Calculated properties

r2SCAN predicts that the Au-Cu-In compound Au₂CuIn (Pmmn, orthorhombic) has a formation energy of -0.12 eV per atom.
r2SCAN predicts that the Sc-Co-Ga compound ScCoGa (C2/m, monoclinic) has a states at the Fermi level per eV per atom of its element (Sc 3d) of 0.48, a states at the Fermi level per eV per atom of its element (Co 3d) of 0.46, a states at the Fermi level per eV per atom of its element (Ga 4s) of 0.026 and a states at the Fermi level per eV per atom of its element (Ga 4p) of 0.28.
SG4 predicts that magnesium zinc telluride (Mg₅ZnTe₆) (P3̄1m, trigonal) (ε_[0001] = +2%, uniaxial) (remark: without LO-TO splitting) has a highest zone-center phonon of 282 cm⁻¹.
As measured, unstrained NbRh3 (Pm-3m) has a volume of 14.43 Å³/atom (diffraction). HSE12 gives L12 NbRh₃ (ε_biax = -1.5% in the (110) plane) a volume of 13.8 Å³ per atom.
HSE06 with spin–orbit coupling predicts that holes in NaY(BH₄)₄ (Cmcm, orthorhombic) has a highest power factor over relaxation time (300 K) of 13 ×10¹⁰ W/(m K² s), a highest power factor over relaxation time (600 K) of 14 ×10¹⁰ W/(m K² s) and a highest power factor over relaxation time (900 K) of 13 ×10¹⁰ W/(m K² s).
vdW-DF2 gives hafnium tantalum platinum sulfide (Hf₂TaPtS₈) (P3m1, trigonal) a formation energy of -1.28 eV per atom.
r2SCAN predicts that La5Cu (C2/m) has a plasma frequency of 2.52 eV, a rms Fermi velocity of 2.60 ×10⁵ m/s, a resistivity times mean free path of 22.0 ×10⁻¹⁶ Ω m², a lowest plasma frequency of 2.26 eV, a highest plasma frequency of 2.73 eV and a resistivity times mean free path along best axis of 18.8 ×10⁻¹⁶ Ω m².
r2SCAN gives cerium palladium germanide (CePd₅Ge₃) (Pnma, orthorhombic) a formation energy of -0.72 eV per atom.